## BN (space group P-6m2), at 4.5 GPa
r²SCAN+rVV10 results
remark: without LO-TO splitting
highest-frequency Γ mode without LO–TO splitting: 1389 cm^-1
experiment: BN (hexagonal, AA' stacking, P63/mmc) at ambient pressure: highest zone-centre phonon = 1366 cm⁻¹ (Raman spectroscopy)

## ordered Al₀.₂₅Sc₀.₂₅In₀.₅N (space group I4/mmm, No. 139), P = 8 GPa
r²SCAN results
remark: without LO-TO splitting
highest-frequency Γ mode without LO–TO splitting: 644 cm^-1